{"compound": "HfPdSi", "space_group": "P2₁/m, #11", "method": "r2SCAN", "volume [Å³/atom]": 16, "measured": "HfPdSi (Pnma): volume 16.05 Å³/atom (diffraction)"}
{"compound": "CuSiO", "space_group": "C2, #5", "method": "r2SCAN", "density [g/cm³]": 4.30, "energy above competing phases [meV/atom]": 87, "cohesive energy [eV/atom]": 5.26, "states at Fermi level [per eV per atom]": 0.14}